r2SCAN meta-GGA predicts that Mg₆Cu₇ (R3̄m) has a shear modulus of 32.4 GPa, a Young's modulus of 86.2 GPa, a Poisson ratio of 0.33, a density of 4.99 g/cm³, a hydrostatic bulk modulus of 84.0 GPa and a universal anisotropy index of 0.58.
r2SCAN meta-GGA gives TmFe6Sn6 (P6/mmm) a resistivity times mean free path along worst axis of 28.2 ×10⁻¹⁶ Ω m².
r2SCAN meta-GGA predicts that TiGaGe (Cmcm) (remark: metallic, and in good metals electrons carry most of the heat) has a bulk over shear modulus of 1.49, a longitudinal sound speed of 5.76 km/s, a transverse sound speed of 3.43 km/s, a mean sound speed of 3.80 km/s, a Debye temperature of 450 K and a minimum lattice thermal conductivity of 1.1 W/(m K).
r2SCAN meta-GGA predicts that CaScAu₂ (P4/mmm) has a states at the Fermi level per eV per atom of its element (Ca 3d) of 0.33, a states at the Fermi level per eV per atom of its element (Sc 3d) of 1.13 and a states at the Fermi level per eV per atom of its element (Au 5d) of 0.077.
HSE06 + spin-orbit coupling predicts that electrons in anti-K2NiF4-type Ca₄Bi₂O has a Seebeck coefficient at 300 K (doping 1e+18 per cm³) of -338 μV/K, a Seebeck coefficient at 300 K (doping 1e+19 per cm³) of -157 μV/K and a Seebeck coefficient at 300 K (doping 1e+20 per cm³) of -46 μV/K.
DFT (PBEsol) predicts that Fe₅B₂ (Cmmm) has a phonon-limited resistivity at 300 K of 17.0 μΩ cm.
DFT-LDA gives an As_Se center (site 2 of 2) in MoSeTe (Imm2) (1-in-8 replacement) (remark: doubtful: it includes the strain energy of another functional's geometry) a substitution energy of 1.29 eV.
r2SCAN meta-GGA gives CaAl2O(BO3)2 (R-3c) a strongest Raman line of 403 cm-1, a strongest Raman line percent of area of 39, a strongest Raman line efficiency of 13 ×10⁻⁹ per cm per sr, a total Raman efficiency of 32 ×10⁻⁹ per cm per sr and a mean electronic permittivity of 2.40.
r2SCAN meta-GGA gives HfTi3Zn4 (P4/mmm) a log moment slope with log volume of 20.0 and a hydrostatic bulk modulus of 121 GPa.
HSE06 hybrid DFT gives a Br_O center in a-Si₄N₂O₅ (remark: this method failed its lab check in oxides; a learned potential made the glass; HSE06 spreads holes too much in silica) a standard deviation over sites of the transition level above valence band (0/-1) of 0.65 eV and a standard deviation over sites of the transition level above valence band (+1/-1) of 0.49 eV.
r2SCAN+rVV10 shifted to the HSE06 gap predicts that CsLaZn₂Br₈ (R3̄) has a refractive index at 589 nm (across c) of 1.88 and a refractive index at 589 nm (along c) of 1.90.
r2SCAN meta-GGA gives Fe₃Sn₂S₂ (R3̄m) a volume of 17.0 Å³/atom.
r2SCAN+rVV10 predicts that BiInS2 (P2) has an electrons per atom (filled shells, In 5p) of 1.6, an electrons per atom (filled shells, S 3p) of 4.7 and a band centre from the Fermi level (filled shells, S 3p) of -3.12 eV.
r2SCAN meta-GGA predicts that YNiSi₃ (Cmmm) has a thermal expansion at 300 K (a) of 10.2 ppm/K, a thermal expansion at 300 K (b) of 5.6 ppm/K and a thermal expansion at 300 K (c) of 12.0 ppm/K.
r2SCAN+rVV10 predicts that a-Al–Hf–O–N (30 at.% Al, 9 at.% Hf, 57.4 at.% O and 3.7 at.% N) (remark: a learned potential made the glass) has a density of 5.023 g/cm³, a Young's modulus of 164.295 GPa, a mean coordination of the cations of 5.009, a mean bond length of 1.905 Å and a formation energy of -3.215 eV/atom.
r2SCAN+rVV10 with HSE06 band edges gives a Sb_Ge center in AgCuCdGeSe₄ (I4̄) a unpaired electrons (charge +1) of 0.00 and a unpaired electrons (charge 0) of 1.
r2SCAN meta-GGA gives MnGeO₄ (Pmn2₁) a density of 5.73 g/cm³ and a cohesive energy of 4.99 eV/atom.
r2SCAN meta-GGA predicts that YScW2C3 (Cm) (remark: metallic, and in good metals electrons carry most of the heat) has a bulk over shear modulus of 1.52, a longitudinal sound speed of 6.10 km/s, a transverse sound speed of 3.61 km/s, a mean sound speed of 4.00 km/s, a Debye temperature of 495 K and a minimum lattice thermal conductivity of 1.3 W/(m K).
r2SCAN meta-GGA gives K₂Se₃ (Cmc2₁) (remark: signs depend on the cell's orientation) a second-harmonic coefficient (d31) of -276 pm/V, a second-harmonic coefficient (d33) of -246 pm/V and a second-harmonic coefficient (d32) of -7.13 pm/V.
r2SCAN+U gives MgV₄O₁₀ (Amm2) a bulk modulus of 80 GPa.
G0W0+BSE predicts that Sr₃Al₂O₆ (I4/mmm) has a binding energy of the lowest direct exciton of 0.876 eV and a refractive index at 589 nm with excitons of 1.874. Measurements on Sr3Al2O6 (Pa-3) find a refractive index of 1.728 (powder, at 589 nm, grain immersion).
r2SCAN meta-GGA predicts that TlHP2O7 (P21/c) has a shear modulus of 23.8 GPa, a Young's modulus of 62.4 GPa, a Poisson ratio of 0.31, a density of 4.43 g/cm³, a hydrostatic bulk modulus of 53.1 GPa and a universal anisotropy index of 0.91.
r2SCAN+U predicts that HfTaVO₆ (P4₂nm) has a bulk modulus of 228 GPa.
r2SCAN meta-GGA gives Mg₆IrZn₁₂ (R3̄) a states at the Fermi level of 0.29 per eV per atom.